Simulation summary

* Ga5Al3P3As5 (space group P3m1): DFT (LDA) calculated max. energy gap near E_F 0.793 eV, calculated energy gap between occupied and unoccupied states 0.793 eV
* triclinic Ga₃Al₄As₂Sb₅ (space group P1, no. 1), neutral Sb-on-As antisite (site 2 of 2), 28-site supercell: DFT-r2SCAN calculated max. energy gap near E_F 1.076 eV, calculated energy gap between occupied and unoccupied states 1.076 eV
* orthorhombic CsPb₂Cl₅ (space group Immm, no. 71), neutral Cl-site vacancy (4-fold site), 32-site supercell: DFT-HSE06 calculated max. energy gap near E_F 2.633 eV, calculated energy gap between occupied and unoccupied states 1.026 eV, net spin magnetisation per cell 1 Bohr magnetons, largest on-site spin moment 0.164 Bohr magnetons [measured: undoped CsPb2Cl5 (tetragonal layered, I4/mcm): optical gap 4.27 eV (optical absorption)]
* ZnMn2SnO6 (space group R3), P substituting for O (3-fold site), 1 in 24: DFT-HSE06 calculated max. energy gap near E_F 0.359 eV, calculated energy gap between occupied and unoccupied states 0.359 eV, net spin magnetisation per cell 31 Bohr magnetons, largest on-site spin moment 4.494 Bohr magnetons